## Sr3(BO3)P (space group P63/mmc), C on P's site
r²SCAN with HSE06 band edges results
number of singly occupied orbitals in the +2 charge state: 3
number of singly occupied orbitals in the +1 charge state: 2
number of singly occupied orbitals in the 0 charge state: 1
number of singly occupied orbitals in the -1 charge state: 0.00

## PdCuAl2 (space group Fm-3m, cubic)
r2SCAN results
mean atoms-in-molecules (AIM) basin volume for Pd: 24.1 Å^3
mean atoms-in-molecules (AIM) basin volume for Cu: 15.9 Å^3
mean atoms-in-molecules (AIM) basin volume for Al: 7.1 Å^3

## spurrite (Ca5Si2O8(CO3)), Ca_{i}, at the chemical potential limit most favorable to the defect
r²SCAN with HSE06 band edges results
remark: further charges may be stable
formation energy (EF = Eg/2): 1.67 eV

## PdPtBi4 (space group P2_1/c, monoclinic)
r²SCAN+rVV10 results
Pd 4d contribution to N(EF) in states per eV per Pd atom: 0.12
Pt 5d contribution to N(EF) in states per eV per Pt atom: 0.14
Bi 6s contribution to N(EF) in states per eV per Bi atom: 0.031
Bi 6p contribution to N(EF) in states per eV per Bi atom: 0.36

## Ca5In2 (space group R-3m, rhombohedral)
r2SCAN results
Ca 3d contribution to N(EF) in states per eV per Ca atom: 0.10
In 5s contribution to N(EF) in states per eV per In atom: 0.001
In 5p contribution to N(EF) in states per eV per In atom: 0.22

## Mg3RhIn3Ge2 (space group P-62m, hexagonal)
r2SCAN results
mean atoms-in-molecules (AIM) basin volume for Mg: 7.1 Å^3
mean atoms-in-molecules (AIM) basin volume for Rh: 26.1 Å^3
mean atoms-in-molecules (AIM) basin volume for In: 23.0 Å^3
mean atoms-in-molecules (AIM) basin volume for Ge: 32.9 Å^3

## Ca3Ni8Ga (space group R3m, rhombohedral)
r2SCAN results
saturation magnetization: 0.084 T
degree of spin polarisation at the Fermi energy: -17 %

## YOF (space group Pnma, orthorhombic), Y_{i}
HSE06 results
(+2/+3) level relative to the valence band maximum: 4.18 eV
(+2/+3) level's depth below the conduction band minimum: 2.48 eV
(+1/+2) level relative to the valence band maximum: 4.56 eV
(+1/+2) level's depth below the conduction band minimum: 2.10 eV
(0/+1) level relative to the valence band maximum: 5.70 eV
donor ionization energy (0/+1): 0.96 eV

## Hf3Zr3Co4Si6 (space group Amm2, orthorhombic), Au_{Co} (site 2 of 2), substitution level 1/12
r²SCAN-L results
remark: doubtful: it includes the strain energy of another functional's geometry
substitutional energy: 1.15 eV

## Nb2Ge (space group I4/mcm)
r2SCAN results
small-sphere absorption in water over the 400–700 nm range: 13 μm²/μm³
small-sphere absorption in water over the 700–1350 nm range: 4.8 μm²/μm³

## MgPdAuGa (space group Pmmm, orthorhombic)
r2SCAN results
Drude plasma energy ħΩ_p: 8.02 eV
root-mean-square Fermi velocity: 11.8 ×10⁵ m/s
ρ·λ: 9.15 ×10⁻¹⁶ Ω m²
lowest Drude plasma frequency: 7.42 eV
largest principal plasma frequency: 8.55 eV
ρλ along the most favorable axis: 8.56 ×10⁻¹⁶ Ω m²

## Li4MnFeO6 (space group C2, monoclinic)
r²SCAN+U results
splitting between the top valence band and the next same-spin band: 0.76 eV

## CaRh2Zn2 (space group P4/mbm, tetragonal)
r2SCAN results
optical dielectric constant (real part, 633 nm): -2.1
imaginary part of the relative permittivity at 633 nm: 13

## Pt8Ag (space group I4/mmm, tetragonal)
r2SCAN results
unit cell dimension a: 8.376 Å
lattice constant c: 3.960 Å
calculated density: 19.95 g cm⁻³
nearest-neighbor distance averaged over all atoms: 2.789 Å
average bond length from Pt to its 12 closest atoms: 2.795 Å

## Fd-3m Ge(110) on P-4m2 AlInAs2(100) [zincblende (110)]
HSE06 results
remark: not checked against measurements
VBM of the film relative to the substrate: 0.73 eV
CBM of the film relative to the substrate: 0.03 eV

## NaSr2Au4 (space group P-1, triclinic)
r2SCAN results
calculated density: 9.28 g cm⁻³
energy above the lowest-energy combination of other phases: 63 meV/atom
cohesion energy: 3.25 eV atom⁻¹
N(EF): 0.31 per eV per atom

## Zr2Sn (space group I4/mcm, tetragonal)
TM results
average DOS within approximately ±0.2 eV of the Fermi level: 0.504 states/eV per atom

## Na4PrEr3S8 (space group R-3m, rhombohedral)
r2SCAN results
effective hole mass parallel to the ab plane: 0.83 m0
hole effective mass along c: 2.6 m0

## Rh2FeGe (space group I4/mmm, tetragonal)
r2SCAN results
calculated density: 10.30 g cm⁻³
energy above the lowest-energy combination of other phases: 9 meV/atom
cohesion energy: 5.26 eV atom⁻¹
N(EF): 0.26 per eV per atom

## Cs2RbOF (space group Cmcm, orthorhombic)
r²SCAN+rVV10 results
cell volume per atom: 27.3 Å3/atom

## LiPb2InBr6 (space group R3, rhombohedral)
HSE06 results
calculated lowest direct bandgap: 3.15 eV
calculated band gap with SOC: 2.08 eV
calculated spin-orbit-corrected direct band-gap energy: 2.27 eV

## Ti2Ru (space group I4/mmm, tetragonal)
r2SCAN results
remark: metallic, and in good metals electrons carry most of the heat
electron thermal conductivity ke at 300 K (WF law): 32 W m⁻¹ K⁻¹
B/G: 1.98
longitudinal sound velocity: 6.38 km s⁻¹
transverse sound velocity: 3.50 km s⁻¹
Debye-averaged speed of sound: 3.90 km s⁻¹
θ_Debye: 470 K
minimum phonon thermal conductivity: 1.2 W m⁻¹ K⁻¹

## alluaudite-type AgNi3(HPO4)2(PO4)
r²SCAN+U results
cell volume per atom: 10.1 Å3/atom
measured: volume 10.13 Å³/atom (293 K, diffraction)

## W3Al4Ge2 (space group C2)
r2SCAN results
reflection dip wavelength λ_dip: 480 nm
dip reflectance: 41 %

## MnGa2TeO8 (space group Cmmm), at 600 K
r²SCAN+U results
median free path ℓ of the phonons that carry heat: 21 nm
median phonon group velocity (heat-carrying modes): 4.1 km s⁻¹
κ-weighted median phonon relaxation time: 4.6 ps

## HfTe3 (space group P2_1/m, monoclinic)
r²SCAN+D3(BJ) results
mean Te NN distance: 2.852 Å

## Y4PdSn8 (space group Pmm2, orthorhombic)
r2SCAN results
Drude plasma energy ħΩ_p: 3.79 eV
root-mean-square Fermi velocity: 6.61 ×10⁵ m/s
ρ·λ: 24.1 ×10⁻¹⁶ Ω m²
lowest Drude plasma frequency: 2.16 eV
largest principal plasma frequency: 4.66 eV
ρλ along the most favorable axis: 16.5 ×10⁻¹⁶ Ω m²

## gamma-CuI
PBEsol, with HSE06's band energies results
relative contribution of acoustic phonons to the resistivity for conduction electrons, to the nearest 5 per cent: 0.00 %
electron transport relaxation time τe: 62 fs
μe (best axis, full e–ph matrix elements): 520 cm² V⁻¹ s⁻¹
n-type Seebeck coefficient magnitude predicted by that model for 10¹⁸ carriers/cm³: 270 uV/K
HSE06 electron DOS effective mass: 0.20 m0
acoustic-phonon share of the inverse hole mobility 1/μh (nearest 5%): 5 %

## UPd5Al2 (space group I4/mmm, tetragonal)
r2SCAN results
uranium 6d occupation number per atom: 2.5
normalized first moment of the occupied U 6d projected density of states about EF: -3.30 eV
uranium 5f occupation number per atom: 3.0
normalized first moment of the occupied U 5f projected density of states about EF: -0.61 eV
palladium 4d occupation number per atom: 9.3
normalized first moment of the occupied Pd 4d projected density of states about EF: -3.67 eV

## Cs4AuCuAs2 (space group C2/m), +1.5% uniaxial strain along [100], other dimensions held
HSE06 results
calculated energy gap: 1.62 eV

## CuIrS2 (space group P2_1/m, monoclinic), Ir_{S}^0 (site 2 of 2), periodic cell with 32 atoms
PBEsol results
net μ_spin per cell: 1 μ_B
maximum site-projected spin moment: 0.466 μ_B

## Cu3FeSe4 (space group P-43m, cubic)
HISS results
magnetization M: 0.38 μB/atom